We ran r²SCAN+U on SrMoSiO5 [C2/c] and found that its me* (DOS) is 8.9 m_e, its effective DOS Nc (T = 300 K) is 6.6e+20 cm^-3, its energy distance to the next-lowest conduction band with the same spin orientation is 0.00 eV, its hole effective mass mh* is 0.76 m_e, its density of states effective mass of holes is 6.6 m_e and its valence-band effective DOS at 300 K is 4.3e+20 cm^-3.

When tetragonal BaLaRuO₄ [I4mm, tetragonal] is calculated with DFT-HSE06, the maximum site-projected spin moment is 0.681 Bohr magnetons.

When amorphous SiO₂/largely crystalline HfO₂ with a mixed oxide layer of 75% Gd and 25% Zr is calculated with r²SCAN with HSE06's opening (remark: a learned potential made the glass; 4f levels left out), the calculated slab band-gap energy is 5.067 eV.

When orthorhombic CdGaON [Pca2₁, orthorhombic] is calculated with DFT-r2SCAN, the bulk elastic modulus is 148 GPa.

When hexagonal Nb₂BP [P6₃/mmc, hexagonal] is calculated with DFT-r2SCAN, the dNN(Nb–B) is 2.29 Å and the dNN(Nb–P) is 2.57 Å.

When hexagonal HfCo₆Ge₆ [P6/mmm, hexagonal] is calculated with DFT-r2SCAN (remark: metallic, and in good metals electrons carry most of the heat), the bulk-to-shear modulus ratio is 1.74, the speed of longitudinal sound waves is 5.92 km s⁻¹, the transverse acoustic velocity is 3.38 km s⁻¹, the average sound velocity is 3.75 km s⁻¹, the θD is 477 K and the minimal lattice thermal conductivity (k_min) is 1.3 W m-1 K-1.

When a sulfur-on-phosphorus substitution in hexagonal SrCaP₂ [P6̄2m, hexagonal] (4h (1/3, 2/3, z) site with z = 0.31) is calculated with DD-RSH-CAM, the transition level ε(+/0) measured from the VBM is 0.39 eV, the transition level ε(+/0) measured down from the CBM is 0.95 eV, the transition level ε(0/-) measured from the VBM is 0.49 eV and the transition level ε(0/-) measured down from the CBM is 0.85 eV.

We ran DFT-r2SCAN on orthorhombic ScV₅Ru₆ [Cmmm, orthorhombic] and found that its density of states at the Fermi level is 0.63 per eV per atom.

We ran r²SCAN with HSE06 band edges on a nitrogen-on-oxygen substitution in orthorhombic LiCl·H₂O [Cmcm, orthorhombic] (at the allowed chemical potentials that minimize its formation energy) (remark: further charges may be stable) and found that its defect formation energy at mid-gap is 3.39 eV.

When hexagonal HfNb₂AlC₂ [P6₃/mmc, hexagonal] is calculated with DFT-r2SCAN, the mean interband ε″ (800–2500 nm) is 21.

When orthorhombic CdPt₂In [Pmm2, orthorhombic] is calculated with PET-OMat-S (machine-learned potential), the Voigt–Reuss–Hill shear modulus is 22.01 GPa, the polycrystalline Young's modulus (Hill) is 62.65 GPa, the polycrystalline Poisson's ratio ν (Hill average) is 0.423, the longitudinal wave velocity of the polycrystalline aggregate is 3.394 km s⁻¹, the transverse acoustic velocity vT in polycrystalline form is 1.240 km s⁻¹ and the Debye temperature (elastic) is 160.3 K.

We ran DFT-r2SCAN on rhombohedral Sc₂Fe₉Al₈ [R3̄m, rhombohedral] and found that its magnetic polarization J is 0.74 T and its spin polarisation P(EF) is -25 %.

We ran r²SCAN+rVV10 on monoclinic KMnSbSe₃ [P2₁/m, monoclinic] and found that its avg. Bader charge (K) is 0.82 e, its avg. Bader charge (Mn) is 1.03 e, its avg. Bader charge (Sb) is 1.05 e and its avg. Bader charge (Se) is -0.97 e.

We ran r²SCAN+rVV10 on rhombohedral GdBiTe₃ [R3̄m, rhombohedral] and found that its atomic volume is 35.3 Å³ per atom.

We ran DFT-r2SCAN on calcite-type ScBO3 [R-3c] and found that its pressure coefficient dω/dp of the highest optical phonon is 4.6 cm-1/GPa, its Grüneisen parameter of the highest-frequency mode is 0.63, its smallest Gruneisen parameter of phonon modes at 50 cm-1 and above is -1.43 and its elastic bulk modulus is 170 GPa. As measured, ScBO3 (R-3c) has a bulk modulus of 166 GPa (synchrotron powder XRD in a diamond anvil cell at room temperature).

When rhombohedral Rb₂InAsBr₆ [R3̄, rhombohedral] is calculated with DFT-HSE06, the enthalpy of formation is -1.15 eV/atom.

We ran r²SCAN+U+rVV10 on monoclinic WTeBr₉ [P2₁/m, monoclinic] and found that its stiffness matrix element C46 is 1.3 GPa.

We ran DFT-r2SCAN on monoclinic La₃CS₂ [C2/c, monoclinic] and found that its EFG tensor eigenvalue Vzz for C is 1.09 ×10²¹ V/m², its EFG asymmetry (C) is 0.35, its EFG tensor eigenvalue Vzz for S is -0.54 ×10²¹ V/m², its EFG asymmetry (S) is 0.89, its modulus of the sulfur nuclear quadrupole coupling e²Qq/h is 0.903 MHz and its highest ν_NQR(S) is 0.508 MHz.

When tetragonal NdPd₂Ge₂ [I4/mmm, tetragonal] is calculated with DFT-r2SCAN, the unscreened Drude plasma frequency ħω_p is 5.43 eV, the lowest principal unscreened plasma frequency is 4.65 eV, the energy of the lowest plasmon mode is 14.54 eV, the negative of the ratio of the real to the imaginary part of the permittivity at 633 nm is 0.34, the solar-weighted absorptance of an optically thick sample is 42 % and the visible transmittance T_vis at a film thickness of 10 nm is 47 %.

When Ti₆O (0001)/BaSi₂O₅ (100) is calculated with r²SCAN+rVV10 (remark: this method failed a lab check: work of separation), the work of separation W_sep is 0.657 J/m2.

We ran r²SCAN+U on rhombohedral Rb₄BaPu₃O₁₂ [R3̄, rhombohedral] and found that its magnetic polarization J is 0.20 T.

We ran DFT-r2SCAN on tetragonal Ta₅Nb₃ [P4/mmm, tetragonal] and found that its real part of the relative permittivity at 633 nm is -3.0 and its imaginary dielectric function ε2(633 nm) is 9.0.

When orthorhombic Ba₂MoO₅ [Pna2₁, orthorhombic] (absolute temperature 600 K) is calculated with DFT-r2SCAN, the phonon thermal conductivity (κph) is 0.99 W m-1 K-1, the isotopically pure lattice thermal conductivity is 0.99 W m-1 K-1, the lattice thermal conductivity at a crystallite size of 100 nm is 0.94 W m-1 K-1, the lattice component of thermal diffusivity is 0.39 mm²/s, the volumetric heat capacity at constant volume is 2.51 MJ/(m³ K) and the heat-capacity-weighted anharmonic phonon linewidth as a percentage of frequency is 7.8.

We ran r²SCAN+U on monoclinic RbBa₂PuI₈ [P2/m, monoclinic] and found that its atomic volume is 52.8 Å³ per atom.